| formula | space group | case | theory | result | lab value |
|---|---|---|---|---|---|
| Cs2TlNiO4 | I-4 | - | r2SCAN+U | formation energy -1.1 eV per atom | - |
| Ba2TiS4 | Pnma | - | r2SCAN+rVV10 | density 3.92 g/cm³; energy above competing phases -5 meV/atom; cohesive energy 5.24 eV/atom | - |
| Ce₂Rh₃Si₅ | Ibam | - | r2SCAN | density 7.16 g/cm³; energy above competing phases -20 meV/atom; cohesive energy 5.77 eV/atom; states at Fermi level 0.63 per eV per atom | - |
| face-centered tetragonal indium | - | +0.5% equibiaxial strain in (110) | r2SCAN | electron-phonon coupling constant λ 1.218; electrons' mean free path at 300 K 7.361 nm | unstrained In (I4/mmm): electron–phonon coupling constant 0.81 (empirical, from tunnelling, Tc and specific heat) |
| rock salt lithium iodide | - | - | GW (G0W0@PBEsol) | calculated band gap 6.0 eV | band gap 6.4 eV |
| Sc₂BeHg | Fm-3m | - | PBEsol | formation energy -0.2 eV per atom | - |
| hexagonal cadmium telluride | - | at 4.5 gigapascals | r2SCAN | lattice constant a 4.488 Å; lattice constant c 7.392 Å; density 6.181 g/cm³; mean distance to the nearest neighbour 2.756 Å; shortest distance from Te to its first shell of neighbours 2.756 Å; longest distance from Te to its first shell of neighbours 2.757 Å | CdTe (hexagonal, P63mc) at ambient pressure: a = 4.57, c = 7.47 Å; CdTe (wurtzite, P63mc) at ambient pressure: density 5.9 g/cm³ (300 K) |
| V2Mo5S13 | R3 | - | r2SCAN | magnetic moment 0.0 μB per atom | - |